DFT results

Experiment gives C3H18N9O8Ta (Pc) a volume of 9.81 Å³/atom (293 K, diffraction). At the r2SCAN+rVV10 level, C3H18N9O8Ta (space group Pc) shows a volume per atom of 9.6 A^3/atom.